Simulation summary

| Compound | Space group | System | observed | Functional | Remark | Result |
|---|---|---|---|---|---|---|
| WSiC2 | P3m1 | - | - | DFT (PBEsol) | - | direction-averaged ρλ 17.12 10⁻¹⁶ Ω m²; basal-plane resistivity scaling figure of merit (ρ_0λ) 16.86 10⁻¹⁶ Ω m²; ρλ product along [001] 17.68 10⁻¹⁶ Ω m²; ν_VRH 0.296; longitudinal wave velocity of the polycrystalline aggregate 6.708 km/s; v_t (polycrystal) 3.612 km/s |
| CuI | Cmcm | - | CuI (F-43m): volume = 29.08 Å³/atom (diffraction) | revTPSS | - | volume per atom 23.3 Å³/atom |
| AlIn3As4 | P-43m | on the lattice of AlGa3As4 | - | r2SCAN meta-GGA | - | calculated direct band gap 1.755 eV |
| LaOsIrSi2 | P4/nmm | - | - | r2SCAN meta-GGA | - | volume per atom 17.8 Å³/atom |
| cubic Ce3Sn | Pm-3m | - | volume = 29.90 Å³/atom (diffraction) | r2SCAN meta-GGA | - | volume per atom 28.9 Å³/atom |
| cubic Ta3TiC4 | Pm-3m | - | - | SCAN | - | DOS within ~0.4 eV of E_F 0.287 states/eV per atom |
| rhombohedral AlCrO3 | R3c | - | - | r2SCAN meta-GGA | - | total magnetic moment per atom 0.60 μ_B/atom |
| cubic Au | Fm-3m | - | volume = 16.88 Å³/atom (293 K, diffraction) | DFT (PBE) | - | volume per atom 17.9 Å³/atom |
| monoclinic U(BO3)2 | C2/m | - | - | r2SCAN+rVV10 | - | total magnetic moment per atom 0.00 μ_B/atom |
| hexagonal MnS | P63/mmc | - | - | r2SCAN meta-GGA | - | electron effective mass 0.71 m_0 |
| Hf2Ga2Sn | Fdd2 | - | - | r2SCAN meta-GGA | - | elastic shear modulus 53 GPa; E-modulus 139 GPa |
| SiSn | P63mc | - | - | r2SCAN meta-GGA | doubtful: it includes the strain energy of another functional's geometry | formation energy from the elements 0.17 eV/atom |
| tetragonal BaSrO2 | P4/mmm | - | - | DFT (PBEsol) | - | θ_D^el 355.1 K |
| monoclinic LiWO3(OH)·H2O | Pc | - | - | r2SCAN+rVV10 | - | formation energy from the elements -1.76 eV/atom |
| Ni3MnO4 | I4/mmm | double counting: following, kelvin: 600 | - | PBEsol+DMFT at 600 K, paramagnetic | - | DMFT gap in the paramagnetic phase 3.6 eV; DMFT long-time local moment along one axis in the paramagnetic state, maximum over sites 4.8 μB; largest single-axis instantaneous local moment from dynamical mean-field theory 4.82 μB |
| hexagonal NbB2 | - | - | - | DFT (PBE) | - | volume per atom 9.3 Å³/atom |
| CsPb2Nb3O10 | P4/mmm | - | - | r2SCAN meta-GGA | - | high-frequency dielectric constant ε_∞ (r2SCAN) 5.10 |
| Ca2Pb | P63/mmc | temperature: 300 | - | self-consistent phonons (a learned potential corrected by r2SCAN+rVV10, on DFT's structure as the potential relaxed it when warm) | - | static ω_min in the supercell (SCPH, r2SCAN-corrected ML potential, T = 300 K) -24 1/cm; static-limit frequency of the lowest-lying mode that doubles the unit cell, from SCPH at 300 K with a machine-learned potential corrected to the r2SCAN level -24 1/cm; static ω(Γ) of the lowest optical branch at T = 300 K (SCPH, ML potential corrected to r2SCAN) 56 1/cm; lattice anharmonicity σ for thermal plus zero-point displacements at 300 K by SCPH with an r2SCAN-corrected machine-learning force field 0.32; equilibrium volume at 300 K (SCPH, r2SCAN-corrected MLIP) 31.12 Å³/atom; anharmonicity measure σ^A at 300 K without zero-point motion (SCPH, r2SCAN-corrected potential) 0.31 |
| β-Li3Sb | - | +0.8% biaxial strain in the (001) plane | unstrained Li3Sb (Fm-3m): volume = 17.75 Å³/atom (diffraction) | MS2 | - | volume per atom 17.3 Å³/atom |
| AlN: AlN with 1 O and 2 Si added, and 2 Al removed, in charge state −2, structure e42598 | - | - | - | PBEsol | - | E_rel (start = 0) -0.59 eV |
| orthorhombic MnCrO4 | Cmcm | - | Mn0.5Cr0.5O2 (alloy, orthorhombically distorted rutile, CaCl2 type, Pnnm): saturation moment per atom = 0.107 μB | PBE+U | - | max. atomic moment 4.17 μB; saturation magnetisation μ_0M_s 0.00 T; magnetic energy difference ΔE = E_other − E_FM (lowest-energy other order) -1 meV per magnetic atom |
| YAgO2 | R-3m | - | - | G0W0 with spin-orbit coupling | - | calculated E_gap 4.26 eV |
| tetragonal ScHfN2 | I41/amd | wavelength: 633, thickness: 10 | - | DFT (PBEsol) | - | difference in reflectivity between polarization directions at a wavelength of 633 nm 5 points |
| rhombohedral Sb2S3 | R-3m | two-dimensional crystal, 3 layers | - | PET-OMAD-S+D3(BJ) (machine-learned potential) | - | cleavage energy 0.59 J m-2 |